Reported measurements

## VTeH7C2NO5 (P-1, 34 atoms per cell, 100 K, diffraction)
Experimental results
volume of the unit cell: 340 Å³

## YMo3B7 (Pnma, Z = 4, Guinier powder X-ray diffraction)
Experimental results
volume of the unit cell: 439 Å³

## LiCoPO4 (Pnma, 28 atoms per cell, 298 K, diffraction)
Experimental results
volume of the unit cell: 285 Å³

## ErCo4Ge2 (ZrFe4Si2 type, P42/mnm, 14 atoms per cell)
Experimental results
volume of the unit cell: 195 Å³

## Rb2OsBr6 (Fm-3m, Z = 4, single crystal, 250 K, single-crystal X-ray diffraction)
Experimental results
volume of the unit cell: 1130 Å³

## KCoAu3C6N6 (P312, Z = 1, diffraction)
Experimental results
volume of the unit cell: 315 Å³

## CaAlF5 (C2/c, Z = 4, diffraction)
Experimental results
volume of the unit cell: 366 Å³

## AgO (C2/c, 16 atoms per cell, diffraction)
Experimental results
volume of the unit cell: 213 Å³